Crystal	Symmetry	Case	experimental value	Method	Remark	Average volume per atom [Å³ per atom]
B2 RuTa	-	-	volume = 16.19 Å³/atom (diffraction)	AM05	-	15.5
cubic barium zirconate	-	-	volume = 14.73 Å³/atom (diffraction)	r2SCAN+rVV10	-	14.8
MgCd2Te3	No. 119	-	-	DFT-PBE	-	35.4
VP2O7	No. 11	-	VP2O7 (P21): volume = 12.38 Å³/atom (diffraction)	DFT-PBE	-	10.6
Ba2Au2GaP	No. 187	-	-	DFT (r2SCAN)	-	27.3
InHfF7	No. 38	-	-	DFT (r2SCAN)	-	16.1
delafossite copper indium oxide	-	at 3 GPa	CuInO2 (R-3m) at ambient pressure: volume = 13.60 Å³/atom (diffraction)	DFT-PBEsol	-	13.4
PdSeS	No. 29	-	-	DFT-PBE	doubtful: it relaxed to a cell whose proportions differ from the given one's by over 8%	23.4
3C-silicon carbide	No. 216	+1.2% uniaxial strain along [110]	unstrained SiC (F-43m): volume = 10.35 Å³/atom (diffraction)	GFN1-xTB (tight binding)	-	11.3
RhSn	No. 221	-	RhSn (P213): volume = 16.90 Å³/atom (diffraction)	r2SCAN+rVV10	-	16.8
ordered Hf0.5Zr0.5N	No. 187	-	-	DFT-PBEsol	-	11.6
TiMo2	No. 139	-	-	DFT-PBE	-	15.8
In2AlAs3	No. 119	-	-	PET-OMat-S (machine-learned potential)	-	27.4
L10 PdCd	-	-	volume = 16.64 Å³/atom (diffraction)	DFT (LDA)	-	15.9
Na2Tl4PbBi	I4/mmm	-	-	DFT-PBEsol	-	27.8
NbI2Cl	No. 12	-	-	r2SCAN+rVV10	-	31.0
perovskite MgCNi3	-	+2% biaxial strain in the (001) plane	-	DFT-PBE	-	11.5
rhombohedral Bi	R-3m	-	volume = 34.99 Å³/atom (4 K, diffraction)	r2SCAN+D3(BJ)	-	35.4
WAl4	No. 87	-	-	SevenNet-0 (machine-learned potential)	-	15.2
CsBiOF2	No. 62	-	-	DFT (r2SCAN)	-	21.1
LuRh2B2	No. 70	-	-	DFT-PBE	-	14.1
delafossite silver indium oxide	-	-1% biaxial strain in the (0001) plane	unstrained AgInO2 (R-3m): volume = 14.63 Å³/atom (diffraction)	PET-MAD-S 1.6+D3(BJ) (machine-learned potential)	-	14.4
YCuSe2	No. 156	-	-	DFT (r2SCAN)	-	23.1
HfGeSi4C6	No. 156	1 + 1 superlattice	-	DFT-PBEsol	-	11.5